{"compound": "orthorhombic SrGa2O4 (strontium gallate)", "space_group": "Pnma", "method": "HSE06 hybrid DFT", "calculated Eg (direct) [eV]": 4.64, "calculated band gap in the presence of spin-orbit coupling [eV]": 4.64, "experiment": "SrGa2O4 (phase not stated): optical gap 4.7 eV (optical absorption)"}
{"compound": "tetragonal NaLi2BrI2", "space_group": "I4/mmm", "system": "at a pressure of 1 GPa", "method": "HSE06 hybrid DFT", "calculated VBM–CBM gap [eV]": 5.18}
{"compound": "hexagonal La2RuRh3", "space_group": "P63/mmc", "method": "r2SCAN meta-GGA", "ħω_p [eV]": 3.16, "Fermi-surface rms average of vF [×10⁵ m/s]": 3.97, "bulk resistivity × electron mean free path [×10⁻¹⁶ Ω m²]": 21.0, "minimum unscreened plasma frequency [eV]": 2.01, "largest principal value of ωp [eV]": 4.68, "ρλ product along the best axis [×10⁻¹⁶ Ω m²]": 10.7}
{"compound": "SrIrZn2Ga", "space_group": "P4/mmm", "method": "r2SCAN meta-GGA", "imaginary part of the interband dielectric function at 0.5 eV": 0.65, "imaginary part of the interband dielectric function at 0.75 eV": 0.70, "imaginary part of the interband dielectric function at 1 eV": 1.3, "imaginary part of the interband dielectric function at 1.25 eV": 3.1, "imaginary part of the interband dielectric function at 1.5 eV": 4.5, "imaginary part of the interband dielectric function at 2 eV": 8.3}
{"compound": "zinc-blende boron monophosphide", "system": "B vacancy defect", "method": "r2SCAN with HSE06 band edges", "remark": "further charges may be stable", "zero-phonon line (ZPL) for hole capture at q = -1 [eV]": 1.03, "Franck–Condon shift for hole capture at charge -1 [eV]": 0.09, "mean energy of the phonons coupled to hole capture by a centre of charge -1 [meV]": 77, "lower-bound estimate of the Huang–Rhys parameter S for hole trapping in charge state -1": 1.2, "classical energy barrier for hole capture by multiphonon emission at charge -1 [eV]": 2.39, "Eem (radiative h⁺ capture, initial charge -1) [eV]": 0.94}
{"compound": "L10 CoPt", "space_group": "P4/mmm", "method": "r2SCAN meta-GGA", "magnetic moment [Bohr magnetons per atom]": 1.21, "experiment": "net moment 1.2 μB/atom"}
{"compound": "Ba4InGa", "space_group": "P4/mmm", "method": "r2SCAN+rVV10", "logarithmic derivative of the magnetic moment with respect to volume": 2.20, "hydrostatic bulk modulus [GPa]": 14.6}
{"compound": "hexagonal MgCuSn", "space_group": "P-6m2", "method": "r2SCAN meta-GGA", "ratio of the two largest principal plasma energies (smaller/larger)": 1, "total solar absorptance of a smooth, flat surface [%]": 39, "T_vis (daylight, 10 nm thick film) [%]": 14, "−ε1/ε2 at 633 nm": 0.00, "R at 633 nm [%]": 63, "absolute reflectance anisotropy between polarizations at 633 nm [points]": 25}
{"compound": "Mg2RhAl6", "space_group": "P-3m1", "method": "r2SCAN meta-GGA", "imaginary part of the interband dielectric function at 3 eV": 18, "imaginary part of the interband dielectric function at 5 eV": 4.9}
{"compound": "tetragonal Mg2ZrIn4Sn", "space_group": "I4/mmm", "method": "r2SCAN meta-GGA", "distance between the nearest indium and tin atoms [Å]": 3.18, "distance between the nearest magnesium and indium atoms [Å]": 3.18, "distance between the nearest zirconium and indium atoms [Å]": 3.18}
{"compound": "pyrope (Mg3Al2Si3O12)", "system": "Li incorporated on the Mg sublattice", "method": "DD-RSH-CAM", "remark": "further charges may be stable", "transition level ε(0/-) measured from the VBM [eV]": 2.36, "transition level ε(0/-) measured down from the CBM [eV]": 6.88}
{"compound": "triclinic NaLi2MnBr6", "space_group": "P1", "method": "r2SCAN+U+rVV10", "electron effective mass at 4° from [110] [mₑ]": 1.2, "electron effective mass at 12° from [10−1] [mₑ]": 3.9, "electron effective mass at 26° from [1−11] [mₑ]": 32}